Simulation summary

## cubic barium yttrium tantalate (Ba2YTaO6) (#225)
r²SCAN results
shear modulus μ: 87.6 GPa
E: 220 GPa
Poisson's coefficient ν: 0.26
density: 7.03 g/cm³
bulk modulus B: 151 GPa
universal anisotropy factor AU: 0.23
expt.: bulk modulus 157 GPa (powder, synchrotron X-ray diffraction in a diamond anvil cell)

## tetragonal Ca4ScTe5 (#139)
r²SCAN+rVV10 results
shear modulus μ: 29.6 GPa
E: 73.0 GPa
Poisson's coefficient ν: 0.23
density: 4.62 g/cm³
bulk modulus B: 45.6 GPa
universal anisotropy factor AU: 0.83

## rhombohedral Sc2GeAt2 (#166)
r²SCAN+rVV10 results
shear modulus μ: 18.3 GPa
E: 46.0 GPa
Poisson's coefficient ν: 0.26
density: 6.52 g/cm³
bulk modulus B: 28.7 GPa
universal anisotropy factor AU: 2.5

## orthorhombic Sc7Sn3 (#71)
r²SCAN results
shear modulus μ: 36.7 GPa
E: 94.2 GPa
Poisson's coefficient ν: 0.28
density: 4.87 g/cm³
bulk modulus B: 72.6 GPa
universal anisotropy factor AU: 1.0